Within DFT (r2SCAN), ZnMnLa6N2 [I4/mmm] (-1.2% (110) biaxial strain) (remark: doubtful) is found to have a lowest ω_opt(Γ) (< 0 if imaginary) of 31.92 cm^-1.
Within hybrid DFT (HSE06), ordered Si0.5Ge0.1Sn0.4 [I-4m2] is found to have a lowest ω_opt(Γ) (< 0 if imaginary) of 60.50 cm^-1.
Within DFT (r2SCAN), V2MoAu [P4/mmm] (on the lattice of Ti2MoAu) is found to have a lowest ω_opt(Γ) (< 0 if imaginary) of 91.10 cm^-1.
Mo7Ti [P4/mmm] (-3% (001) biaxial strain) was studied in EAM (force field), where its lowest ω_opt(Γ) (< 0 if imaginary) equals 158.6 cm^-1.
Within MACE-MPA-0 (machine-learned potential), CdGeZn2O4 [P2/m] is found to have a lowest ω_opt(Γ) (< 0 if imaginary) of -178.4 cm^-1.
ordered Ga0.5Al1.5NSb [Cmm2] was studied in MACE-MPA-0 (machine-learned potential), where its lowest ω_opt(Γ) (< 0 if imaginary) equals -75.90 cm^-1.
MnCaS2O8 [C2/m] was studied in B3LYP, where its lowest ω_opt(Γ) (< 0 if imaginary) equals 59.58 cm^-1.
Zn3Cd3SeTe5 [P3m1] (uniaxial strain ε = +1% along [0001]) was studied in DFT-PBEsol, where its lowest ω_opt(Γ) (< 0 if imaginary) equals 20.51 cm^-1.
Ca2CuO3 [Immm] was studied in DFT (r2SCAN), where its lowest ω_opt(Γ) (< 0 if imaginary) equals 165.3 cm^-1.
chalcopyrite copper gallium sulfide (uniaxial strain ε = -3% along [110]) was studied in DFT (LDA), where its lowest ω_opt(Γ) (< 0 if imaginary) equals 88.01 cm^-1.
Within DFT (r2SCAN), TiRhCu [C2/c] (+4.5% biaxial strain in the (010) plane, other dimensions held) is found to have a lowest ω_opt(Γ) (< 0 if imaginary) of 33.31 cm^-1.
Ga2ZnMgBa [I-4m2] (uniaxial strain ε = +1% along [110]) was studied in hybrid DFT (HSE06), where its lowest ω_opt(Γ) (< 0 if imaginary) equals 84.01 cm^-1.
Within hybrid DFT (HSE06), WZnSrO5 [C2/c] is found to have a lowest ω_opt(Γ) (< 0 if imaginary) of -161.6 cm^-1.
Within DFT (LDA), Ti2SnO [Cmmm] is found to have a lowest ω_opt(Γ) (< 0 if imaginary) of 96.07 cm^-1.
Pt2ZrS2Se4 [P3m1] (under +1.5% shear between [11-20] and [1-100]) was studied in rVV10, where its lowest ω_opt(Γ) (< 0 if imaginary) equals 25.55 cm^-1.
lithium metathiogermanate (Li2GeS3) [Imm2] was studied in DFT-PBEsol, where its lowest ω_opt(Γ) (< 0 if imaginary) equals 76.92 cm^-1, its average ε∞ equals 4.900 and its isotropically averaged refractive index n(λ → ∞) equals 2.214.
zinc-blende beryllium telluride (uniaxial strain ε = -1.5% along [110]) was studied in DFT (r2SCAN), where its lowest ω_opt(Γ) (< 0 if imaginary) equals 457.0 cm^-1, its average κL at 300 K equals 81.51 W m⁻¹ K⁻¹ and its directionally averaged lattice thermal conductivity at 300 K without isotope scattering equals 166.9 W m⁻¹ K⁻¹.
In the lab, KMgF3 (Pm-3m) shows a thermal conductivity of 10 W/(m K) (295 K). Within DFT (r2SCAN), cubic perovskite potassium magnesium fluoride is found to have a lowest ω_opt(Γ) (< 0 if imaginary) of 165.6 cm^-1, an average κL at 300 K of 7.768 W m⁻¹ K⁻¹ and a directionally averaged lattice thermal conductivity at 300 K without isotope scattering of 7.840 W m⁻¹ K⁻¹.
Within DFT-PBEsol, monoclinic wolframite-type CuWO4 [P2/c] (remark: not the ground state) is found to have a lowest ω_opt(Γ) (< 0 if imaginary) of 101.0 cm^-1.
Ga4N3P [P3m1] was studied in DFT (r2SCAN), where its lowest ω_opt(Γ) (< 0 if imaginary) equals 76.56 cm^-1.
Within DFT-PBEsol, CsGeTeS2 [P1] (on the lattice of CsSnTeS2) is found to have a lowest ω_opt(Γ) (< 0 if imaginary) of 24.13 cm^-1.
WC-type niobium nitride (-3% strain along [11-20], no Poisson relaxation) was studied in DFT-PBEsol, where its lowest ω_opt(Γ) (< 0 if imaginary) equals 548.4 cm^-1.
ZrGa6 [Fm-3m] was studied in DFT (LDA), where its lowest ω_opt(Γ) (< 0 if imaginary) equals 21.89 cm^-1.
SrRu2GeAs [I4mm] (+3% biaxial strain in the (001) plane) was studied in PET-OMat-S (machine-learned potential), where its lowest ω_opt(Γ) (< 0 if imaginary) equals 99.01 cm^-1.